First-principles data

According to GGA-PBEsol, Cd4Te3S (P-43m) has a directionally averaged linear coefficient of thermal expansion (CTE) at 300 K of 5.012 ppm/K, a Grüneisen parameter at 300 K of 0.543, an isobaric heat capacity Cp at T = 300 K of 193.28 J/(mol K) and an entropy S at T = 298.15 K of 359.20 J/(mol K).
According to PET-MAD, harmonic (on a structure that the potential relaxed and DFT didn't), Au₃LaPt₂ (Imm2) (element: La) has a MLIP ratio of the top to the bottom of the first phonon gap (1 if gapless) of 1, an EZP (ML potential) of 16.9 meV/atom, a vibrational entropy at 298 K by a learned potential of 294.6 J/(mol K), a harmonic phonon heat capacity at 298 K calculated with a machine-learned potential of 147.0 J/(mol K), an average vibrational frequency of La from a machine-learning potential of 104 1/cm and an rms displacement of La along one axis at 298 K from a machine-learned potential of 0.090 Å.
At the PBEsol, quasi-harmonic to first order, at constant pressure level, ordered Hf₀.₅Zr₀.₅ (Pnma) shows a PBEsol specific heat at constant pressure at 300 K of 25.1 J/(mol K).
At the GGA-PBEsol level, Al3P2As (P3m1) shows an isobaric heat capacity Cp at T = 300 K of 127.02 J/(mol K), an entropy S at T = 298.15 K of 140.82 J/(mol K), an orientationally averaged refractive index in the long-wavelength limit of 2.950 and an optical anisotropy Δn (ne − no) of -0.001.
According to PET-OMAD-S (machine-learned potential), C₂Cs₂Pt (P-3m1) has an entropy S at T = 298.15 K of 206.15 J/(mol K).
At the a learned potential, harmonic, at constant volume, on a structure that the potential relaxed and DFT didn't level, Li2Si3B2O10 (P3121) shows a harmonic phonon heat capacity at 298 K calculated with a machine-learned potential of 238 J/(mol K).
According to a learned potential, quasi-harmonic to first order, at constant pressure, on a structure that the potential relaxed and DFT didn't, B₄BeNi₄ (P-4m2) has a Cp at 300 K (MLIP) of 170.1 J/(mol K).
At the GGA-PBEsol level, α-Ta2C (P-3m1) (at 3 GPa) shows a lowest zone-center optical phonon frequency (negative if imaginary) of 131.6 1/cm, a directionally averaged linear coefficient of thermal expansion (CTE) at 300 K of 3.956 ppm/K, a CTE perpendicular to c at 300 K of 4.111 ppm/K, an αc at 300 K of 3.646 ppm/K, a Grüneisen parameter at 300 K of 1.391 and an isobaric heat capacity Cp at T = 300 K of 59.58 J/(mol K). Experiment gives Ta2C (P-3m1) at ambient pressure a linear thermal expansion coefficient of 7.8 10⁻⁶/K and a heat capacity of 60.95 J/(mol K) (298.15 K).
According to r2SCAN, harmonic, LuTaO4 (Pnna) has a high-to-low edge ratio of the lowest-lying vibrational band gap at the r2SCAN level (1 if no gap opens) of 1, a ZPVE (r²SCAN) of 67.6 meV/atom and a r2SCAN vibrational entropy at 298 K of 121.2 J/(mol K).
According to GGA-PBEsol, ilmenite cadmium metastannate (CdSnO3) has a directionally averaged linear coefficient of thermal expansion (CTE) at 300 K of 7.433 ppm/K, a Grüneisen parameter at 300 K of 1.219, an isobaric heat capacity Cp at T = 300 K of 100.90 J/(mol K) and an entropy S at T = 298.15 K of 110.85 J/(mol K).
According to PET-OMAD-S (machine-learned potential), GaPd₂Sc (Fm-3m) has a lowest zone-center optical phonon frequency (negative if imaginary) of 94.49 1/cm, a directionally averaged linear coefficient of thermal expansion (CTE) at 300 K of 16.31 ppm/K, a Grüneisen parameter at 300 K of 2.579, an isobaric heat capacity Cp at T = 300 K of 99.20 J/(mol K) and an entropy S at T = 298.15 K of 156.44 J/(mol K).
At the GGA-PBEsol level, zircon-type lutetium orthophosphate (LuPO4) shows a lowest zone-center optical phonon frequency (negative if imaginary) of 112.5 1/cm, a directionally averaged linear coefficient of thermal expansion (CTE) at 300 K of 4.533 ppm/K, a CTE perpendicular to c at 300 K of 4.163 ppm/K, an αc at 300 K of 5.272 ppm/K, a Grüneisen parameter at 300 K of 0.859 and an isobaric heat capacity Cp at T = 300 K of 100.98 J/(mol K). In experiments on it, the linear thermal expansion coefficient is 6.44 10⁻⁶/K (zircon, 298 to 1273 K, average over axes, high-temperature XRD), the linear thermal expansion coefficient is 6 10⁻⁶/K (in the basal plane, 298 to 1273 K, high-temperature powder XRD), the linear thermal expansion coefficient is 7.25 10⁻⁶/K (zircon, along c, 298 to 1273 K, high-temperature XRD) and the heat capacity is 99.72 J/(mol K) (298.15 K, fit to adiabatic and drop calorimetry).